r2SCAN+rVV10 predicts that AgCd2InSe4 (I-42m) (at 300 K) has a lattice thermal conductivity along the a axis of 1.4 W m-1 K-1, a b-direction phonon thermal conductivity kph of 1.4 W m-1 K-1 and a c-axis phonon thermal conductivity kph of 1.5 W m-1 K-1.

r2SCAN+rVV10 predicts that Mg2AtBr3 (P-3m1) has a heat of formation of -1.5 eV/atom.

r2SCAN+rVV10 gives c-BN (110) on top of MgTi2O5 (001) an interfacial work of separation of 1.85 J m-2, a closest atomic contact across the interface of 1.48 Å and an interfacial dipole of 1.99 eV.

r2SCAN+U+rVV10 gives Cd3CoCl8 (R-3m) a volume per atom of 24 Å³ per atom.

r2SCAN+rVV10 predicts that RbCuCrTe2S (P21/m) has a density of states at the Fermi energy including spin-orbit interaction of 0.34 per eV per atom.

N12 predicts that a 2D sheet of Hf2ZrTiTe8 (C2/m) (1 layer) (remark: doubtful: it includes the strain energy of another functional's geometry) has a heat of formation of -0.8 eV/atom.

r2SCAN meta-GGA gives V2WMo (Fm-3m) an orbital-resolved DOS at EF for V 3d (eV⁻¹ per V atom) of 0.67, an orbital-resolved DOS at EF for W 5d (eV⁻¹ per W atom) of 0.51 and an orbital-resolved DOS at EF for Mo 4d (eV⁻¹ per Mo atom) of 0.52.

r2SCAN meta-GGA gives amorphous Hf64Zr27Si9 oxide (remark: a learned potential made the glass) a static k value of 18.945.

HSE06+D3 gives COS (carbonyl sulphide) (R3m) a calculated electronic band gap of 6.0 eV.

r2SCAN+rVV10 predicts that Na3Sc2SbTe6 (C2/m) has an electron band mass of 1.60 mₑ.

DFT (PBEsol) predicts that RuRh5 (Cmmm) has an elastic Debye temperature θD of 531.9 K.

r2SCAN meta-GGA gives IrSi2 (Fm-3m) an ε2 at 0.5 eV excluding the intraband (Drude) term of 60, an ε2 at 0.75 eV excluding the intraband (Drude) term of 61, an ε2 at 1 eV excluding the intraband (Drude) term of 21, an ε2 at 1.25 eV excluding the intraband (Drude) term of 11, an ε2 at 1.5 eV excluding the intraband (Drude) term of 7.8 and an ε2 at 2 eV excluding the intraband (Drude) term of 5.4.

r2SCAN meta-GGA predicts that RhCu3Al6 (Pnnm) has a wavelength of the dip in reflectivity of 660 nm and a reflectance at the dip minimum of 54 %.

BEEF-vdW predicts that rhombohedral bismuth iron oxide has an aggregate shear modulus of 26.6 GPa, an isotropic Young's modulus of 72.6 GPa, an isotropic transverse contraction ratio of 0.362, an elastic stiffness coefficient c11 of 188 GPa, an elastic stiffness coefficient c12 of 102 GPa and an elastic stiffness coefficient c13 of 35.3 GPa. Experimentally, BiFeO3 (R3c) has a C11 of 215 GPa (by acoustic pump-probe spectroscopy, on a single crystal).

Boltzmann equation in r2SCAN+U predicts that MnGa2O4 (manganese gallium oxide) (Imma) (remark: without scattering by spins) has a κL,max/κL,min at 300 K from the r²SCAN+U phonon BTE of 1.13, a lattice thermal conductivity along the least conductive direction at 300 K (BTE, r2SCAN+U) of 15.63 W m-1 K-1 and an average κ_lat (r2SCAN+U, 300 K) of 16.59 W m-1 K-1.

PBEsol+SOC predicts that Co5Pt (Cmmm) has a magnetic moment of 1.4 μB per atom.

r2SCAN+rVV10 gives the (11-1) surface of PdTe7O15 (P1) a surface energy per unit area of 0.5 J m-2.

r2SCAN+rVV10 predicts that amorphous Ti82Al18 oxide (remark: a learned potential made the glass) has a mass density ρm of 3.81 g/cc.

HSE06 hybrid DFT predicts that rocksalt indium(II) telluride (remark: without LO-TO splitting) has a highest phonon wavenumber at q = 0 (without LO–TO splitting) of 79 cm-1.

r2SCAN meta-GGA predicts that Ra2LaTaO6 (C2/m) has a radium electric field gradient (Vzz) of -4.87 ×10²¹ V/m², a Ra quadrupolar asymmetry parameter ηQ of 0.74, a lanthanum electric field gradient (Vzz) of -1.65 ×10²¹ V/m², a La quadrupolar asymmetry parameter ηQ of 0.95, a magnitude of CQ(La) of 8.22 MHz and a highest La NQR frequency of 1.59 MHz.

r2SCAN+rVV10 with HSE06 band edges gives Sb on the In site in InAlSb2 (I-42d) (in the growth that favours it most) (remark: further charges may be stable) an energy of defect formation with the Fermi level at the gap centre of 1.40 eV.

r2SCAN+rVV10 with HSE06 band edges predicts that the Si2CN4 (100)/trigonal GeO2 (10-11) heterojunction has a VBO (Si2CN4 relative to GeO2) of 2.03 eV and a CBO (Si2CN4 relative to GeO2) of 2.36 eV.

HSE06 hybrid DFT predicts that Sr3Fe2WO9 (C2/m) has a maximum absolute local magnetic moment on Fe (atomic-sphere integration) of 3.96 Bohr magnetons.

r2SCAN meta-GGA gives TiNi (titanium nickelide) (Fd-3m) (no spin) a B0 of 169 GPa. In experiments on TiNi (phase not stated), the bulk modulus is 140 GPa.

r2SCAN+rVV10 predicts that a-(In2O3)0.389(SnO2)0.333(ZnO)0.278 (remark: a learned potential made the glass) has a high-frequency relative permittivity (ε∞) of 4.44 and an ε_static of 15.8.

r2SCANh predicts that SrLaBiTe (P4/mmm) has a volume per atom of 37 Å³ per atom.

HSE06 hybrid DFT predicts that EuDyCuS3 (Pnma) (remark: 4f levels left out) has a calculated electronic band gap of 1.5 eV.

r2SCAN meta-GGA predicts that BaIn3Ga (I4mm) has a barium electric field gradient (Vzz) of 3.26 ×10²¹ V/m², a Ba quadrupolar asymmetry parameter ηQ of 0.00, a magnitude of CQ(Ba) of 18.6 MHz, a highest Ba NQR frequency of 9.30 MHz, a gallium electric field gradient (Vzz) of -1.20 ×10²¹ V/m² and a Ga quadrupolar asymmetry parameter ηQ of 0.00.

AM05 gives Rb3KNa4S4 (I4mm) a volume per atom of 28 Å³ per atom.

diffusion Monte Carlo on cohesion (with LDA's fixed nodes) predicts that Sc3ZrO5N (I212121) has an E_coh (DMC) of 7.15 eV/atom.

PBEsol+D3(BJ) predicts that a sheet of SrS2O6 (R3) (1 layer) has a conduction band minimum below the vacuum level of 2.1 eV.

DFT (PBEsol) predicts that MgSb2O6 (magnesium antimonate) (P-31m) has a volume per atom of 12 Å³ per atom. As measured, MgSb2O6 (P42/mnm) has a volume of 10.97 Å³/atom (diffraction).